Simulation summary

* (100)-oriented BeHgS2 surface (Pna2_1), outermost layer S, subsurface Hg, from the bulk band edges: HSE06 hybrid DFT surface ionization potential 6.55 eV
* amorphous Si0.81Ta0.12Ti0.07O2.06: a learned potential density ρ 2.802 g/cm^3, number density 63.908 atoms/nm³, cation coordination number (average) 4.150
* GeN4Zr2 (Pnma): HSE06 hybrid DFT calculated electronic band gap 2.84 eV
* InLa6Ru2 (C2/m): r2SCAN meta-GGA spectral width of the hyperbolic regime 0.00 eV, interband ε_2 averaged over 800–2500 nm 40
* LaOS (Cmce): GW (G0W0@r²SCAN) calculated smallest direct band-gap energy E_g,dir 3.63 eV, Z_VBM 0.78, QP weight at the CBM 0.80, calculated band gap including spin-orbit coupling 3.06 eV, calculated minimum direct band gap with spin-orbit coupling 3.63 eV; vs measured: band gap 2.56 eV (powder, diffuse reflectance)
* La3Na4Te8Y (R-3m): r²SCAN+rVV10 number of electrons in occupied 5p states per Te atom 4.8, barycentre of the filled part of the Te 5p band referenced to the valence band edge E_v -1.42 eV
* Cs3F6Tm (P-1): r2SCAN meta-GGA electron effective mass for density of states calculations 0.49 m₀, 300 K effective density of conduction-band states N_C 8.6e+18 per cm³, energy separation to the next conduction band 1.27 eV, hole mass 9.0 m₀, valence band DOS mass 9.1 m₀, N_V (300 K) 6.9e+20 per cm³
* CsF6Sn2Tl (Amm2): r²SCAN+rVV10 ΔE_hull 30 meV per atom, cohesive energy per atom 4.02 eV per atom, density ρ 5.64 g/cm^3, formation energy with SOC -2.456 eV per atom
* BeP4Si2Zn (I-4), n-type carriers: HSE06 + SOC S at carrier concentration 1e+18 cm⁻³ and T = 300 K -495 μV/K, S at carrier concentration 1e+19 cm⁻³ and T = 300 K -301 μV/K, S at carrier concentration 1e+20 cm⁻³ and T = 300 K -128 μV/K, S at carrier concentration 1e+21 cm⁻³ and T = 300 K -35 μV/K
* Bi2S2Se (Pnma): AMSET without the carriers' screening of phonons (r²SCAN's bands fitted to HSE06's, with spin-orbit coupling) ratio of POP to total scattering rate for holes in the pristine crystal at T = 900 K 95 %, ratio of the maximum p-type power factor along the best axis to the worst-axis power factor at the same carrier concentration (AMSET, 900 K) 2.9, AMSET best-axis power factor S²σ at optimal hole doping at 900 K 6.9 μW/(cm K²), σ (p = 10¹⁹ cm⁻³, 900 K, AMSET) 3 S/cm, AMSET carrier mobility at a p-type doping level of 10¹⁹ cm⁻³ and T = 900 K 2 cm2/V·s
* Cu4RuY5 (P4/mmm): r²SCAN+SOC (remark: doubtful: it includes the strain energy of another functional's geometry) heat of formation -0.28 eV per atom
* I2K4O (I4/mmm): HSE06 hybrid DFT calculated smallest direct band-gap energy E_g,dir 2.53 eV, calculated band gap including spin-orbit coupling 2.52 eV, calculated minimum direct band gap with spin-orbit coupling 2.52 eV
* amorphous Mn56Co31Hf13: r2SCAN meta-GGA (remark: a learned potential made the glass; some cells are partly ordered) density ρ 8.37 g/cm^3
* HfLuO6Sb (P312): SevenNet-0 (machine-learned potential) V/N 13.0 A^3/atom
* Cl4F2Rb2Te (C2/m): r²SCAN+rVV10 shifted to the HSE06 gap direct absorption onset at α = 1 μm⁻¹ 3.91 eV, calculated absorption onset relative to the band gap 0.31 eV, direct absorption onset at α = 10 μm⁻¹ 3.92 eV, direct optical absorption coefficient α at λ = 589 nm 0.00 per μm, ideal solar cell efficiency for a 0.5 μm thick absorber with direct absorption only 0.1 %
* vanadium dioxide (Pbca): r²SCAN+U V/N 10.3 A^3/atom; vs measured: VO2 (P21/c): volume 9.84 Å³/atom (diffraction)
* SrAl4S7 (Pmn21): r2SCAN meta-GGA highest polar longitudinal optical phonon frequency 552 cm^-1
* BaO8PuV2 (C2/m): r²SCAN+U onset of opposite-spin states below the top of the valence band 0.76 eV, E_CBM(opposite spin) − E_CBM 0.91 eV
* La2GaTe (Cmcm): r²SCAN+rVV10 bulk elastic modulus 57 GPa
* ordered Sr0.75Ca0.25Cl2 (I4/mmm): HSE06 hybrid DFT (remark: without LO-TO splitting) maximum zone-center phonon frequency (no LO-TO splitting) 212 cm^-1
* Cl6KMgMo (P-31c): r²SCAN + SOC MCA constant 0.019 MJ/m³, spin-only magnetisation 0.14 T
* Mn(SCN)2·4H2O (P21/c): HSE06 hybrid DFT calculated electronic band gap 4.99 eV
* AuCu2Sc8 (C2/m): r2SCAN meta-GGA EFG tensor eigenvalue V_zz for Cu -2.71 ×10²¹ V/m², magnitude of C_Q(Cu) 14.4 MHz, highest pure quadrupole resonance frequency of copper 7.86 MHz
* Ni3Ir (C2/m): r2SCAN meta-GGA calculated electronic band gap 0.00 eV